Simulation summary

At the r2SCAN level, NiZr6Te2 (P-62m, No. 189) shows a volume of 21.3 Å^3/atom.
Measurements on unstrained LaMg (Pm-3m) find a volume of 31.29 Å³/atom (diffraction). At the PET-OMat-S (machine-learned potential) level, B2 LaMg (+1% uniaxial strain parallel to [001]) shows a volume of 31.3 Å^3/atom.
At the r2SCAN+rVV10 level, Ti2Cs2GeO7 (P-42_1m, No. 113) shows a ρ of 3.99 g/cm3 and a cohesive energy of 5.61 eV/atom.
At the r2SCAN level, the (10-12) surface plane of Sn2Au2Cs (P-3m1, No. 164) shows an E_surf of 0.39 J/m2.
At the HSE06 level, K4MnPd3F12 (P-1) shows a calculated band-gap energy of 2.73 eV.
According to MACE-MPA-0 (machine-learned potential), IrRhAl2 (P4/mmm) has a lowest optical-branch frequency at the BZ center (negative for an imaginary mode) of 128.7 cm⁻¹.
In experiments on ZrB2 (P6/mmm), the volume is 10.18 Å³/atom (diffraction). At the PBEsol level, AlB2-type ZrB2 shows a volume of 10.1 Å^3/atom.
At the r2SCAN level, Al3In2Cu5O10 (P-1, No. 2) shows an optical dielectric constant calculated with r2SCAN of 5.10.